1. Zr$_2$InN(0001) contact to Cu$_2$ZnSiTe$_4$(103): r2SCAN+rVV10 with HSE06 band edges (remark: this method failed a lab check: a barrier's change between two metals on one substrate) electron barrier 0.560 eV, hole barrier 0.319 eV
2. GaZn$_2$CuTe$_4$ (space group I$\bar{4}$2m, No. 121): r2SCAN+rVV10 formation energy -0.42 eV/atom
3. MgZn6Mn12O24 (space group P1): r2SCAN+U mean electron effective mass 4.30 m_e
4. FeCr$_3$ (space group R$\bar{3}$m, No. 166): r²SCAN bulk modulus 234 GPa
5. CuNi$_3$Sc$_2$ (space group P6$_3$/mmc, No. 194): r²SCAN absorption of a small sphere in water (400 to 700 nm) 16 μm²/μm³, absorption of a small sphere in water (700 to 1350 nm) 3.8 μm²/μm³
6. InPd$_2$Sr (space group R$\bar{3}$m, No. 166), (11$\bar{2}$0) face, 11.5-Å-thick slab: mBEEF work function 3.68 eV
7. Zn2(O2)(SeO4)2 (space group P21/c): r²SCAN net magnetic moment 0.07 μB/atom
8. Mn$_7$LaO$_{12}$ (space group C2/m, No. 12): r2SCAN+U resistivity times mean free path along worst axis 59.4 ×10⁻¹⁶ Ω m², spin polarisation of current 100 %
9. PbIn$_3$Ni$_4$TiZr$_3$Li$_3$ (space group Cm, No. 8), temperature: 300, bands: hse06, carriers: holes, doping: 19: AMSET without the carriers' screening of phonons (r2SCAN's bands fitted to HSE06's, with spin-orbit coupling) Seebeck coefficient with 10¹⁹ holes per cm³ at 300 K by AMSET 380 μV/K, peak power factor with holes at 300 K by AMSET 41.0 μW/(cm K²), peak power factor with holes at 300 K by AMSET along the best axis 50.3 μW/(cm K²), ratio of the best axis's peak power factor with holes at 300 K by AMSET to the worst axis's at that doping 1.6, peak figure of merit with holes at 300 K for an assumed lattice 0.76
10. In2AlN2Sb (space group P-3m1): TASK density of states within about 0.2 eV of the Fermi level 0.151 states/eV per atom
11. CaRaGe (space group P4/nmm, No. 129): r²SCAN field gradient Vzz (Ra) 7.51 ×10²¹ V/m², field gradient's asymmetry (Ra) 0.00, field gradient Vzz (Ca) 0.91 ×10²¹ V/m², field gradient's asymmetry (Ca) 0.00, quadrupole coupling size (Ca) 0.899 MHz, highest NQR line (Ca) 0.193 MHz
12. CuO (space group P42/mmc): PBEsol+U (remark: without LO-TO splitting) highest zone-center phonon frequency 618 cm-1; vs lab value: CuO (monoclinic (tenorite), C2/c): highest zone-centre phonon = 625 cm⁻¹ (powder, 300 K, Raman spectroscopy)
13. TiZrCS (space group P$\bar{3}$m1, No. 164): r²SCAN plasma frequency 2.69 eV, rms Fermi velocity 4.78 ×10⁵ m/s, resistivity times mean free path 34.9 ×10⁻¹⁶ Ω m², lowest plasma frequency 2.04 eV, highest plasma frequency 2.97 eV, resistivity times mean free path along best axis 29.1 ×10⁻¹⁶ Ω m²
14. AgMg$_2$Sc$_2$ (space group I4/mmm, No. 139), (101) face, outermost layer Ag, subsurface Mg: r²SCAN work function 3.75 eV
15. SnRu (space group Pm$\bar{3}$m, No. 221): r²SCAN colour CIELAB (L*) 78, colour CIELAB (a*) -2, colour CIELAB (b*) 9, colour CIELAB (C*) 9
16. CaAlGaPo4 (space group I222): GGA-PBEsol lowest optical phonon at the zone centre (negative if imaginary) 32.49 cm⁻¹
17. Na2MnP2O7 (space group P-1): HSE sizes of the largest moments within atomic spheres (Mn) 4.26 μB
18. In$_2$Pd$_8$S (space group P4/mmm, No. 123): r²SCAN resistivity rise at 300 K 0.36 % per K, resistivity at 77 K 4.6 μΩ cm, resistivity of 8nm wire along best of three axes at 300 K 55 μΩ cm, current weighted mean free path at 300 K 12 nm, Drude lifetime at 300 K 20 fs, electronic thermal conductivity by Wiedemann Franz at 300 K 27 W/(m K)
19. In3GaAs3Sb (space group Pm): r²SCAN volume 28.7 Å³/atom
20. Rb3HoSc2Te6 (space group C2/m): HSE (remark: 4f levels left out) computed least direct gap 2.41 eV
21. IrY$_2$La (space group Pnma, No. 62): r²SCAN resistivity times mean free path along worst axis 40.2 ×10⁻¹⁶ Ω m², spin polarisation of current 14 %
22. AlGa$_2$Sc$_2$N$_5$ (space group R3m, No. 160): MACE-MPA-0 (machine-learned potential) formation energy -1.02 eV/atom
23. NiBr$_2$ (nickel dibromide) (space group R$\bar{3}$m, No. 166): r2SCAN+U+rVV10 rms displacement along one axis at 298 K (Ni) 0.107 Å, rms displacement along one axis at 298 K (Br) 0.108 Å
24. Sc5TiGa6 (space group C2/m): r²SCAN plasma frequency 3.20 eV, rms Fermi velocity 3.87 ×10⁵ m/s, resistivity times mean free path 22.2 ×10⁻¹⁶ Ω m², lowest plasma frequency 2.54 eV, highest plasma frequency 3.57 eV, resistivity times mean free path along best axis 17.8 ×10⁻¹⁶ Ω m²
25. Sc$_3$O$_2$S$_2$ (space group C2/m, No. 12): r²SCAN nearest neighbours (Sc–O) 2.07 Å, nearest neighbours (Sc–S) 2.59 Å
26. Sn$_4$In$_2$Ir$_4$Ca (space group I$\bar{4}$2m, No. 121): r²SCAN electrons per atom (filled shells, Ir 5d) 8.2, band centre from the Fermi level (filled shells, Ir 5d) -2.63 eV, electrons per atom (filled shells, In 5s) 1.2, band centre from the Fermi level (filled shells, In 5s) -5.61 eV, electrons per atom (filled shells, In 5p) 2.1, band centre from the Fermi level (filled shells, In 5p) -3.33 eV
27. NpBa$_2$S$_6$ (space group P4$_2$/nmc, No. 137): r2SCAN+rVV10 magnetisation 0.15 T
28. W4Se5O3 (space group Cm): r2SCAN+D3(BJ) density 9.371 g/cm³, mean distance to the nearest neighbour 2.240 Å, lattice constant a 25.62 Å, lattice constant b 3.109 Å, lattice constant c 5.285 Å, β of the conventional cell 97.24 °
29. Mg4SSeTe2 (space group C2/m, no. 12): r²SCAN (remark: doubtful) mean electron effective mass 0.27 m_e
30. VTa$_2$O$_6$ (space group P4$_2$/mnm, No. 136): r2SCAN+U+rVV10 net magnetic moment 0.00 μB/atom
31. U$_3$RhRb$_2$O$_{12}$ (space group R$\bar{3}$m, No. 166): r²SCAN mean electron effective mass 24.00 m_e
32. SrBi2Ta2O9 (space group Aea2), holes: r2SCAN+SOC highest power factor over relaxation time (300 K) 20 ×10¹⁰ W/(m K² s), highest power factor over relaxation time (600 K) 30 ×10¹⁰ W/(m K² s), highest power factor over relaxation time (900 K) 35 ×10¹⁰ W/(m K² s)